Calculated properties

1. Cs4FeI2N2 (Immm, No. 71): r2SCAN+rVV10 net magnetic moment μ 0.00 μB/atom
2. Li-Cu-Al compound Li2CuAl3 (P63/mmc, No. 194): DFT-PBE formation enthalpy -0.16 eV/atom
3. rubidium europium oxide (RbEuO2) (R-3m, No. 166): DFT-r2SCAN B0 78 GPa
4. yttrium carbide (Y2C) (R-3m, No. 166), uniaxially strained by -1.5% along [0001]: DFT-PBEsol length of lattice vector a 3.569 Å, cell length c 17.99 Å, volumetric mass density 4.765 g cm⁻³, mean NN distance 2.453 Å, shortest center-to-vertex distance in the C coordination polyhedron 2.453 Å, maximum first-shell bond length around carbon 2.453 Å; vs measured: unstrained Y2C (R-3m): a = 3.625, c = 17.964 Å (diffraction)
5. rubidium lead telluride (Rb2Pb2Te3) (I213, No. 199): DFT-r2SCAN volume 48.6 Å3/atom
6. ordered Ge0.25Si0.75 (P3m1, No. 156), +0.8% biaxial strain parallel to (0001): DFT-PBEsol strain energy 1.728 meV atom⁻¹, average in-plane stress (σxx + σyy)/2 (tensile > 0) 1.667 GPa
7. Na2Ni3S4 (Fmmm), gap: HSE06, wavelength: 589, thickness: 500: DFT-r2SCAN computed Kane energy parameter of the lowest vertical band-to-band transition 0.00 eV
8. Ni2O7P2 (P-31m, No. 162): HISS computed electronic band gap at the HISS level 6.66 eV, computed HISS minimum direct gap minus fundamental gap 0.05 eV
9. HN3Zr4 (Pm-3m, No. 221): DFT-r2SCAN volumetric mass density 7.03 g cm⁻³, cohesive energy 6.46 eV/atom, total density of states (TDOS) at EF 0.41 per eV per atom
10. CrGe2Li5O8 (C2, No. 5): PBE+U highest spin magnetic moment among all atomic sites 2.900 μ_B
11. CsCl-type CsBr (Pm-3m), (110) surface, 6.0 Å film: DFT-PBEsol mean NN distance 3.583 Å, separation of the film's two opposite outermost atomic planes 2.913 Å, shortest interatomic distance d_min 3.583 Å
12. CmBO3 (P21): DFT-HSE06 computed minimum direct energy gap 5.82 eV
13. ordered Ga0.5Al0.5P (P3m1, No. 156): DFT (LDA) hole eff. mass (directional harmonic avg.) 0.321 m0
14. barium gallium chloride (BaGaCl5) (P4/nbm, No. 125): DFT-PBE volumetric mass density 2.79 g cm⁻³, energy relative to the most stable decomposition products 68 meV atom⁻¹, cohesive energy 3.42 eV/atom
15. Mn5AlGe2B (Cmcm): DFT-r2SCAN volumetric mass density 6.71 g cm⁻³, energy relative to the most stable decomposition products 80 meV atom⁻¹, cohesive energy 3.94 eV/atom, total density of states (TDOS) at EF 0.45 per eV per atom
16. niobium cobalt sulfide (Nb4CoS8) (P63/mmc, No. 194): DFT-PBEsol volume 16.4 Å3/atom